Calculated properties

| crystal | symmetry | case | theory | remark | result | measured |
|---|---|---|---|---|---|---|
| Ho2CF2 | P-3m1 | - | r²SCAN | - | heat of formation -2.75 eV/atom | - |
| (100) monoclinic Sc5Fe surface | C2/m | 15.3 Å thick film | HSE06 | - | electron work function 3.06 eV | - |
| monoclinic Ba2Bi2O5 | P21/c | - | r²SCAN | - | 5p-projected electron count per Ba site in the occupied bands 5.9; normalized first moment of the occupied Ba 5p projected density of states about the VBM -11.26 eV; 6s-projected electron count per Bi site in the occupied bands 1.6; normalized first moment of the occupied Bi 6s projected density of states about the VBM -8.44 eV; 6p-projected electron count per Bi site in the occupied bands 1.6; normalized first moment of the occupied Bi 6p projected density of states about the VBM -3.26 eV | - |
| trigonal V2CCl2 | P-3m1 | - | r²SCAN | - | density 4.05 g/cm3; energy above the lowest-energy combination of other phases 171 meV/atom; cohesive energy 5.01 eV/atom; electronic DOS g(E_F) 0.29 per eV per atom | - |
| trigonal LaPdAuSn | P-3m1 | 119Sn Mössbauer spectrum | r²SCAN | - | mean isomer shift δ with respect to CaSnO3 or SnO2 1.81 mm/s | - |
| Si3GeC6 | Cm | -0.75% biaxial strain in the (100) plane | HSE06 | - | theoretical minimum direct band gap 2.019 eV; strain energy per atom 1.856 meV/atom; ⟨σ_∥⟩ (tension positive) -4.027 GPa | - |
| (010) monoclinic lanthanum niobate surface | P2/c | 17.0 Å thick film | PBEsol | - | surface energy 1.14 J/m^2 | - |
| tetragonal MnNi5Zn4 | P4/mmm | - | r²SCAN | - | absorptive part of the interband relative permittivity at 0.5 eV 51; absorptive part of the interband relative permittivity at 0.75 eV 32; absorptive part of the interband relative permittivity at 1 eV 22; absorptive part of the interband relative permittivity at 1.25 eV 19; absorptive part of the interband relative permittivity at 1.5 eV 19; absorptive part of the interband relative permittivity at 2 eV 14 | - |
| hexagonal NiPdSi | P-62m | p-type conduction | r²SCAN + spin-orbit coupling | The undoped crystal's own electrons and holes change the coefficient by 10 μV/K or more up to 10²¹ per cm³ at 300 K, up to 10²¹ at 600 K and up to 10²¹ at 900 K, and the second set's often at heavier doping and lower temperature too. Those values hang on the overlap, and on giving electrons and holes the same relaxation time | absolute Seebeck coefficient S(T = 600 K) at doping level N = 1e+18 cm⁻³ 18 μV K⁻¹; absolute Seebeck coefficient S(T = 600 K) at doping level N = 1e+19 cm⁻³ 18 μV K⁻¹; absolute Seebeck coefficient S(T = 600 K) at doping level N = 1e+20 cm⁻³ 18 μV K⁻¹; absolute Seebeck coefficient S(T = 600 K) at doping level N = 1e+21 cm⁻³ 17 μV K⁻¹ | - |
| La5AlSi2 | I4/mcm | - | r²SCAN | - | elastic tensor component C11 89.0 GPa; elastic tensor component C12 35.1 GPa; elastic tensor component C13 30.6 GPa; elastic tensor component C33 51.2 GPa; elastic tensor component C44 27.4 GPa; elastic tensor component C66 25.1 GPa | - |
| tetragonal HfRuCoP2 | I-4m2 | - | PBEsol+DMFT | - | highest long-lived on-site d-electron moment in the paramagnetic (PM) phase 0.144 Bohr magnetons; maximum instantaneous local moment of a d shell 1.411 Bohr magnetons; quasiparticle mass enhancement factor m*/m_b 1.181 | - |
| triclinic strontium cobalt tungstate | P-1 | - | r²SCAN+U | - | elastic tensor component C45 -21.5 GPa; elastic tensor component C46 -3.1 GPa; elastic tensor component C56 4.4 GPa | - |
| cubic La4Re6O19 | I23 | - | r²SCAN | - | Bader volume averaged over La sites 18.6 Å3; Bader volume averaged over Re sites 10.2 Å3; Bader volume averaged over O sites 12.4 Å3 | - |
| trigonal Ce2PO2 | P-3m1 | - | r²SCAN | - | partial DOS of Ce 5d states at E_F per eV and Ce atom 0.041; partial DOS of Ce 4f states at E_F per eV and Ce atom 2.55; partial DOS of P 3p states at E_F per eV and P atom 0.047; partial DOS of O 2p states at E_F per eV and O atom 0.030 | - |
| hexagonal Hf2CrAl3 | P63/mmc | - | r²SCAN + spin-orbit coupling | - | μ_orb of Cr (spins ∥ c) -0.066 Bohr magnetons; Cr orbital moment for magnetization along the a axis -0.031 Bohr magnetons | - |
| cubic MoOs3 | Pm-3m | - | r²SCAN | - | v_F (rms) 6.23 10⁵ m/s; plasma frequency along the a axis 7.48 eV; b-axis plasma energy ħω_p 7.48 eV; unscreened plasma frequency along c 7.48 eV | - |
| tetragonal KCuI2 | I-42d | - | PBEsol | doubtful: it relaxed to a cell whose proportions differ from the given one's by over 8% | lowest zone-center optical phonon frequency (negative if imaginary) 24.19 cm^-1; direction-averaged optical dielectric constant 4.446; static refractive index n(0) averaged over directions 2.108 | - |
| orthorhombic YPt2Cu3 | Imm2 | - | r²SCAN | - | DOS(E_F) (with SOC) 0.22 per eV per atom; cohesive energy with SOC 4.91 eV/atom | - |
| Cu4Ag2Al9 | C2/m | - | r²SCAN | - | average volume per atom 14.7 A^3/atom | - |
| HfGeSi | Cmcm | - | r²SCAN | - | absorptive part of the interband relative permittivity at 0.5 eV 23; absorptive part of the interband relative permittivity at 0.75 eV 27; absorptive part of the interband relative permittivity at 1 eV 29; absorptive part of the interband relative permittivity at 1.25 eV 25; absorptive part of the interband relative permittivity at 1.5 eV 22; absorptive part of the interband relative permittivity at 2 eV 23 | - |
| mullite-type Bi2Fe4O9 | - | - | r²SCAN+U | - | G 45.3 GPa; elastic modulus 116 GPa; ν 0.28; density 6.35 g/cm3; bulk modulus 87.0 GPa; universal elastic anisotropy index 0.53 | density = 6.51 g/cm³ (orthorhombic, ceramic), bulk modulus = 74 GPa (X-ray diffraction in a diamond anvil cell) |
| rhombohedral NbZn3Ga3 | R-3m | - | r²SCAN | - | mean interband ε″ (800–2500 nm) 20 | - |
| trigonal Cs2CaCdI6 | P-3m1 | - | HSE06 | - | theoretical direct gap E_g^dir 3.23 eV; theoretical band gap including spin-orbit coupling 2.98 eV; theoretical minimum direct band gap with spin-orbit coupling 3.06 eV | - |
| Cr3Si-type Nb3Si | - | - | r²SCAN | - | spectral position of the reflectivity minimum 430 nm; reflectivity at the bottom of the spectral dip 52 % | - |